When Ba2CaGaTe5 (space group Cmc21) is calculated with r2SCAN+rVV10, the magnetic moment per atom is 0.00 Bohr magnetons per atom. We ran r2SCAN0 on Fe7C3 (space group Pnma) (remark: it relaxed far from the starting structure; in its own antiferromagnetic order) and found that its magnetic moment per atom is 0.00 Bohr magnetons per atom. When MnGe (space group P213) (FM configuration) is calculated with PBEsol, the magnetic moment per atom is 0.94 Bohr magnetons per atom. In the lab, MnGe (cubic B20 (FeSi type), P213) shows a saturation moment per atom of 1 μB (ceramic, high-field magnetisation). We ran r2SCAN+rVV10 on Ag2S (space group Cmcm) and found that its magnetic moment per atom is 0.00 Bohr magnetons per atom. When MgZrCo4 (space group F-43m) is calculated with r2SCAN, the magnetic moment per atom is 0.88 Bohr magnetons per atom. When Mn3Fe(PO4)4 (space group Pm) is calculated with r2SCAN+U, the magnetic moment per atom is 0.04 Bohr magnetons per atom. When a (101)-oriented MnAu4Ag surface (space group P4/mmm) (12.5 Å thick layer) is calculated with r2SCAN (remark: not the ground state), the magnetic moment per atom is 0.76 Bohr magnetons per atom. We ran optB88-vdW on Co3Ni2AgIn2 (space group R3m) and found that its magnetic moment per atom is 0.58 Bohr magnetons per atom. When MnFe5Tl4 (space group P4/mmm) is calculated with WC, the magnetic moment per atom is 1.29 Bohr magnetons per atom. When Zn3Ni2Mn4O12 (space group C2/c) is calculated with r2SCAN+U, the magnetic moment per atom is 0.48 Bohr magnetons per atom. We ran r2SCAN on CaCoNiAs2 (space group I-4m2) and found that its magnetic moment per atom is 0.34 Bohr magnetons per atom. When La3Sc2Al2BO12 (space group I41/acd) is calculated with HSE06, the magnetic moment per atom is 0.00 Bohr magnetons per atom.